Computed values

1. monoclinic VF4 (C2/m, No. 12): r2SCAN+U+rVV10 saturation magnetisation μ_0M_s 0.19 T
2. cubic CuBeCr4Se8 (F-43m, No. 216): DFT-r2SCAN saturation magnetisation μ_0M_s 0.47 T, spin polarization ratio at the Fermi level 74 %
3. orthorhombic Eu2ZnP2 (Cmc21, No. 36): DFT-r2SCAN saturation magnetisation μ_0M_s 1.39 T, spin polarization ratio at the Fermi level 96 %
4. CsCu2PuCl8 (P-3m1): r2SCAN+rVV10 saturation magnetisation μ_0M_s 0.092 T, spin polarization ratio at the Fermi level 100 %
5. PaOI2 (R3m): r2SCAN+rVV10 saturation magnetisation μ_0M_s 0.11 T
6. orthorhombic ordered Sr1.5Ca0.5MnTiO6 (Cmm2, No. 35): r2SCAN+U saturation magnetisation μ_0M_s 0.15 T
7. Fe2MnGe (F-43m): DFT-r2SCAN saturation magnetisation μ_0M_s 1.96 T, spin polarization ratio at the Fermi level -33 %; vs lab value: Fe2MnGe (alloy, P63/mmc): saturation moment per atom 1.375 μB (saturation magnetization)
8. rhombohedral K3PbNp3S8 (R-3m, No. 166): r2SCAN+rVV10 saturation magnetisation μ_0M_s 0.28 T, spin polarization ratio at the Fermi level 100 %
9. monoclinic Na2Ba3Cr4F20 (P21/c, No. 14): r2SCAN+U saturation magnetisation μ_0M_s 0.34 T
10. rhombohedral Sc2Au17 (R-3m, No. 166): DFT-r2SCAN saturation magnetisation μ_0M_s 0.030 T, spin polarization ratio at the Fermi level 7 %
11. rhombohedral BaRh2Zn (R3m, No. 160): DFT-r2SCAN saturation magnetisation μ_0M_s 0.045 T, spin polarization ratio at the Fermi level -74 %
12. tetragonal Ra2AmTaO6 (I4/m, No. 87): DFT-r2SCAN saturation magnetisation μ_0M_s 0.43 T
13. orthorhombic Mn2FeB2 (Cmmm, No. 65): DFT-r2SCAN saturation magnetisation μ_0M_s 1.72 T, spin polarization ratio at the Fermi level -5 %
14. triclinic C12H12N10NiO4S2 (P-1, No. 2): r2SCAN+rVV10 saturation magnetisation μ_0M_s 0.052 T
15. MnPd2Au9 (P4/mmm): DFT-r2SCAN saturation magnetisation μ_0M_s 0.27 T, spin polarization ratio at the Fermi level -9 %